DFT results

[DFT-r2SCAN] rhombohedral Cu3Sn [R-3m, No. 166]: elastic shear modulus = 37.4 GPa, E-modulus = 101 GPa, lateral contraction ratio ν = 0.36, density ρ = 8.86 g cm⁻³, K = 117 GPa, universal anisotropy index A^U = 1.1; vs measured: Cu3Sn (Pmmn): shear modulus = 41.69 GPa (293 K, from Young's modulus and Poisson's ratio measured in compression), bulk modulus = 113.8 GPa (ultrasonic pulse-echo); Cu3Sn (phase not stated): Young's modulus = 141 GPa (intermetallic grain in 78Bi-14Cu-8Sn solder, nanoindentation), Poisson's ratio = 0.3 (296 K), density = 8.9 g/cm³ (298 K)
[AM05] trigonal AgCu2Pd3 [P-3m1, No. 164]: near-Fermi-level density of states (DOS, window half-width ≈ 0.2 eV) = 0.493 states/eV per atom
[SevenNet-l3i5 (machine-learned potential)] MgLa2HfO6 [R-3]: formation enthalpy = -3.35 eV/atom
[DFT-r2SCAN] tetragonal AgAlY6 [I4/mmm, No. 139]: cell volume per atom = 28.7 Å³/atom
[DFT-HSE06] monoclinic BiO3Sr [P2_1/c, No. 14], +3% biaxial strain parallel to (010), zero out-of-plane strain: theoretical direct band gap = 1.967 eV, median ħω of optical transitions = 5.307 eV
[r²SCAN+U+rVV10] monoclinic Br6CsMn2 [C2/m, No. 12]: electron effective mass m_n* (density of states) = 4.7 m₀, N_c at 300 K = 2.5e+20 cm⁻³, splitting between the lowest CB and the next like-spin CB = 4.45 eV, exchange splitting between the conduction band minima of the two spin channels = 3.47 eV, effective hole mass = 5.7 m₀, hole density-of-states effective mass = 7.0 m₀
[DFT-r2SCAN] monoclinic lithium copper fluorosulfate (LiCu(SO4)F) [C2/c, No. 15]: B/G ratio = 2.02, longitudinal wave speed c_L = 5.43 km/s, v_t = 2.97 km/s, mean sound speed = 3.31 km/s, Θ_D = 444 K, minimum lattice thermal conductivity = 1.3 W/mK
[DFT-r2SCAN] orthorhombic La2MoO12Te3 [Pnma, No. 62]: B/G ratio = 2.22, longitudinal wave speed c_L = 3.97 km/s, v_t = 2.11 km/s, mean sound speed = 2.35 km/s, Θ_D = 276 K, minimum lattice thermal conductivity = 0.71 W/mK
[r²SCAN+rVV10] monolayer HfS2 on TiC(100): W_ad (unrelaxed) = 0.548 J m⁻², vertical distance between the monolayer and the surface = 2.85 Å, WF of the contact = 4.66 eV, E_vac(with sheet) − E_vac(without sheet) = 0.432 eV
[r²SCAN+rVV10] amorphous Bi49Ti31Nb20 oxide (remark: a learned potential made the glass): vibrational specific heat (harmonic, T = 500 K) = 0.390 J g⁻¹ K⁻¹, vibrational specific heat (harmonic, T = 600 K) = 0.401 J g⁻¹ K⁻¹
[HSE06 + spin-orbit coupling] cubic RhSbSe [P2_13, No. 198], holes: maximum PF/τ at 300 K with a Seebeck coefficient of at least 100 μV/K in magnitude = 25 ×10¹⁰ W/(m K² s)
[DFT-r2SCAN] amorphous Ta0.8Ti0.2O2.4 on Si (remark: a learned potential made the glass; this method failed its lab check): volumetric mass density of the gate dielectric = 6.134 g cm⁻³, insulator's high-frequency relative permittivity ε_∞ = 3.994
[DFT-PBEsol] orthorhombic ordered Si0.5Sn0.5 [Iba2, No. 45]: frequency of the lowest Γ-point optical mode (negative values denote imaginary frequencies) = 60.70 cm-1
[r²SCAN+rVV10] amorphous Ga42Ge30W20In8 oxide (remark: a learned potential made the glass): minimum thermal conductivity at 300 K (Cahill-Pohl model) = 0.72 W/mK, κ_min (Cahill-Pohl, high-T limit) = 0.77 W/mK, longitudinal sound speed c_L = 4.00 km/s, S-wave velocity = 2.14 km/s
[r²SCAN+rVV10] Sr2Cu2CdO2Se2 [I4/mmm]: formation enthalpy = -1.51 eV/atom
[r²SCAN+rVV10] tetragonal Ba3GeS5 [I4/mcm, No. 140], at T = 300 K: frequency ω at which the normalized cumulative κ_L of 100 nm grains reaches 50% = 40 cm-1, frequency ω at which the normalized cumulative κ_L of 100 nm grains reaches 90% = 149 cm-1
[DFT-HSE06] rhombohedral As4HgIn4Te [R3m, No. 160]: cell volume per atom = 29.7 Å³/atom
[r²SCAN with HSE06 band edges] Sr4CaO5 [I4/m], Li on Ca's site (remark: further charges may be stable): ZPL energy for electron capture by the 0 charge state = 4.01 eV, reorganisation energy λ for electron capture by a centre of charge 0 = 0.87 eV, avg. phonon energy (e⁻ capture at q = 0) = 43 meV, lower limit of the Huang-Rhys parameter for electron capture at q = 0 = 20.2, classical energy barrier to non-radiative electron capture by the defect in charge state 0 = 2.84 eV, emission peak energy for radiative electron capture in charge state 0 = 3.14 eV
[r²SCAN+U] Sr3CaMn3TiO12 [Pma2]: EFG V_zz (Ca) = -1.38 ×10²¹ V/m², electric field gradient asymmetry η at the calcium nucleus = 0.05, absolute value of eQV_zz/h at the calcium nucleus = 1.37 MHz, highest-frequency Ca NQR line = 0.293 MHz, EFG V_zz (Ti) = -3.49 ×10²¹ V/m², electric field gradient asymmetry η at the titanium nucleus = 0.13
[r²SCAN+rVV10 shifted to the HSE06 gap] monoclinic C19H16N4O [Cc, No. 9]: RI at 589 nm (26° from the c axis) = 1.74, refractive index n along [010] at λ = 589 nm = 1.98, refractive index at 589 nm for light polarized at 37° to a = 2.06
[DFT-r2SCAN] Sc2SeS [P63/mmc]: free-carrier plasma energy without interband screening = 2.62 eV, lowest principal unscreened plasma frequency = 1.68 eV, lowest plasmon frequency = 19.48 eV, quasi-static Q_LSPR (−ε_1/ε_2) at 633 nm = 0.67, solar absorptance α_s (opaque) = 43 %, VLT (10 nm film) = 48 %
[DFT-r2SCAN] orthorhombic CaCu [Pnma, No. 62]: g(E_F) = 0.49 per eV per atom
[DFT-r2SCAN] AgPt3O6 [Cmmm]: elastic shear modulus = 68.5 GPa, E-modulus = 186 GPa, lateral contraction ratio ν = 0.36, density ρ = 11.2 g cm⁻³, K = 213 GPa, universal anisotropy index A^U = 1.2
[DFT-r2SCAN] tetragonal Ga3Os [P4_2/mnm, No. 136], at T = 600 K: κ_lat = 3.2 W/mK, k_L (no isotope scattering) = 3.3 W/mK, polycrystalline lattice thermal conductivity (100 nm grain size) = 2.3 W/mK, phonon thermal diffusivity = 1.4 mm²/s, heat capacity at constant volume (C_v) = 2.29 MJ/(m³ K), anharmonic phonon linewidth as a percentage of phonon frequency (weighted by heat capacity) = 2.5